DFT results

dhcp La (space group P63/mmc)
functional: MS2
bulk modulus: 24 GPa
expt.: bulk modulus = 27.9 GPa (4-layer polytype, CRC handbook value)

intermetallic PuZn₂ (space group No. 191)
functional: DFT-PBEsol
bulk modulus: 82 GPa

intermetallic W₂RuCo (space group No. 123)
functional: DFT-PBEsol
bulk modulus: 318 GPa

intermetallic Sc₁₂TiIn₃ (space group No. 123)
functional: DFT-r2SCAN
bulk modulus: 65 GPa

intermetallic MgHfCuZn (space group No. 216)
functional: DFT-r2SCAN
bulk modulus: 105 GPa

intermetallic Nb₆FeAl (space group No. 200)
functional: DFT-r2SCAN
bulk modulus: 170 GPa

tantalum niobium vanadium carbide (Ta₃Nb₂VC₆) (space group No. 12)
functional: PET-OMat-S (machine-learned potential)
bulk modulus: 295 GPa

lutetium yttrium oxide (Lu₁₁Y₅O₂₄) (space group No. 5)
functional: DFT-r2SCAN
bulk modulus: 160 GPa